| Crystal | Space group | System | Method | Cell volume per atom [Å3/atom] | measured |
|---|---|---|---|---|---|
| barium lead titanium oxide BaPbTi2O6 | I4mm, No. 107 | - | HSEsol | 12.4 | - |
| barium copper selenide Ba2Cu2Se3 | P1, No. 1 | - | r2SCAN meta-GGA | 29.7 | - |
| tungsten phosphide WP | P-6m2, No. 187 | - | r2SCAN meta-GGA | 14.5 | WP (Pnma): volume = 14.39 Å³/atom (diffraction) |
| RbKGeS3 | C2/m, No. 12 | - | r2SCAN+rVV10 | 28.6 | - |
| CuFeNbO6 | P222 | - | r2SCAN+U | 11.0 | - |
| thallium bismuth zinc chloride TlBiZnCl6 | P-31c, No. 163 | - | r2SCAN+rVV10 | 29.5 | - |
| lithium cadmium neptunium oxide LiCdNp2O8 | C2/m, No. 12 | - | r2SCAN meta-GGA | 13.3 | - |
| Ba6IrPt2 intermetallic | R-3, No. 148 | - | r2SCAN meta-GGA | 44.5 | - |
| zirconium titanium nitride Zr3TiN5 | Cm, No. 8 | - | r2SCAN meta-GGA | 12.5 | - |
| CsSrBr3 | Pnma | - | HSE06 hybrid DFT | 40.4 | - |
| magnesium zirconium nitride MgZrN2 | I41/amd, No. 141 | (001)-plane biaxial strain: -3% | MS-PBEl | 11.2 | - |
| P2S3 | P21, No. 4 | - | r2SCAN+rVV10 | 23.7 | - |